Computed values

Formula, Symmetry, System, Theory, Remark, Result, experimental value
BaInBi, P3m1, -, DFT-PBEsol, without LO-TO splitting, highest optical phonon frequency at Γ 119 cm⁻¹, -
hematite (Fe2O3), -, "(10-11) face, top layer O, then Fe, from the bulk band edges", r2SCAN+U, -, surface IP 6.92 eV, "Fe2O3 (hematite (alpha, corundum type), R-3c): surface ionisation energy = 6.6 eV (film, photoelectron spectroscopy)"
YMgPd5Si2, No. 123, -, DFT (r2SCAN), -, DOS at EF 0.18 per eV per atom, -
HfZrSeS5, No. 6, positive charge carriers (holes), r2SCAN + spin-orbit coupling, "The undoped crystal's own electrons and holes change the coefficient by 10 μV/K or more up to 10¹⁸ per cm³ at 900 K, and the second set's often at heavier doping and lower temperature too. Those values hang on the gap, and on giving electrons and holes the same relaxation time. r2SCAN usually makes a gap too narrow. HSE06 gives these bands a gap of 1.76 eV", S at carrier concentration 1e+18 cm⁻³ and T = 300 K 583 μV K⁻¹; S at carrier concentration 1e+19 cm⁻³ and T = 300 K 386 μV K⁻¹; S at carrier concentration 1e+20 cm⁻³ and T = 300 K 200 μV K⁻¹; S at carrier concentration 1e+21 cm⁻³ and T = 300 K 49 μV K⁻¹, -
Zr3Pd4Sb4, I-42m, -, DFT (r2SCAN), -, formation energy -0.84 eV per atom, -
Na2CuPd2O6, C2/m, -, DFT (r2SCAN), -, E(VB) − E(VB−1) in the spin channel of the valence-band maximum 0.50 eV, -
LaAgCdSb2, No. 156, -, hybrid DFT (HSE06), -, lowest Γ-point phonon frequency excluding acoustic modes (imaginary reported as negative) 45.37 cm⁻¹, -
Cu3Pt3Se8, No. 166, -, DFT (r2SCAN), -, shortest Cu–Se bond length 2.33 Å; shortest Pt–Se bond length 2.52 Å, -